Task: estimate the r2SCAN+D4 result for HfNBr (Pmmn) (remark: or more).
Answer: electron mass in the heaviest direction 50 mₑ and hole mass in the heaviest direction 50 mₑ

Q: What does DFT (PBE) give for Nb5Si3 (pentaniobium trisilicide) (P6_3/mcm, No. 193)?
A: The net magnetic moment is 0.00 μB/atom.

Task: estimate the DFT (PBEsol) result for B2AsSb (P-4m2, No. 115) (external pressure of 4 GPa) (remark: without LO-TO splitting).
Answer: highest zone-center phonon frequency 696 cm-1

Task: estimate the r2SCAN with independent particles and HSE06's gap, where absorption reaches 1 per μm result for RbSbB2O6 (Pmn2_1, No. 31) (remark: by direct transitions alone, 0.53 eV above the indirect gap).
Answer: photon energy at which absorption reaches 1 per μm 5.37 eV

Task: estimate the r2SCAN meta-GGA result for LiThIrSn (F-43m, No. 216).
Answer: net magnetic moment 0.00 μB/atom

Task: estimate the r2SCAN+rVV10 result for CsHg4BrCl4 (C2/m, No. 12).
Answer: density 6.57 g/cm³, energy above competing phases 23 meV/atom and cohesive energy 2.03 eV/atom

Q: What does PET-OMAD-S (machine-learned potential) give for D022 TaNi3 (I4/mmm, No. 139)?
A: The volume is 11.9 Å³/atom.
When TaNi3 (I4/mmm) is measured, the volume is 12.26 Å³/atom (diffraction).

Q: What does HSE06 hybrid DFT give for TlLuF6 (P2_1/m, No. 11)?
A: The theoretical least direct gap is 5.06 eV.